Calculated properties

r2SCAN-L run on Au1 In2 Pd1 in #164, +3% (0001) biaxial strain finished: cell volume per atom = 22.8 Å³/atom
r2SCAN+rVV10 run on Cu1 Si1 in #71, at p = 10 GPa finished: cell volume per atom = 12.8 Å³/atom
HSE run on Al1 N4 P1 Zn2 in #31 finished: cell volume per atom = 10.4 Å³/atom
r²SCAN run on Li1 O6 Pa1 U1 in #12 finished: cell volume per atom = 12.1 Å³/atom
r²SCAN run on Mg2RhAg2 in Cmmm finished: cell volume per atom = 17.1 Å³/atom
r²SCAN run on yttrium triiodide in #176 finished: cell volume per atom = 47.0 Å³/atom; vs observed: YI3 (R-3): volume 42.23 Å³/atom (293 K, diffraction)
r²SCAN run on Ba1 Ni4 Ta4 in #67, spin polarisation off finished: cell volume per atom = 20.8 Å³/atom
r2SCAN+rVV10 run on Cl8 La1 Tl5 in #82 finished: cell volume per atom = 28.4 Å³/atom
r²SCAN run on H6 Ir1 K1 Sr1 in #216 finished: cell volume per atom = 12.9 Å³/atom
r²SCAN run on Hf2FePt in P4/mmm finished: cell volume per atom = 17.1 Å³/atom
PET-OMat-S (machine-learned potential) run on Zr6PdIn in I4/mmm finished: cell volume per atom = 21.9 Å³/atom
PET-OMAD-S (machine-learned potential) run on Zn1 Zr5 in #189 finished: cell volume per atom = 20.9 Å³/atom
r²SCAN run on Au1 La2 Pd3 Zn4 in #115 finished: cell volume per atom = 19.7 Å³/atom
GGA-PBEsol run on rhombohedral BaTiO3 in R3m finished: cell volume per atom = 12.7 Å³/atom; vs observed: volume 12.84 Å³/atom (diffraction)
rVV10 run on C6H4S4 in #14, at p = 1.5 GPa finished: cell volume per atom = 12.6 Å³/atom; vs observed: C6H4S4 (P21/c) at ambient pressure: volume 13.96 Å³/atom (150 K, diffraction)
r²SCAN run on At1 Cu1 O6 Sr2 in #12 finished: cell volume per atom = 13.4 Å³/atom